1. YNi2 [P6/mmm]: r2SCAN volume 17.1 Å3/atom; vs observed: YNi2 (Fd-3m): volume 15.43 Å³/atom (diffraction)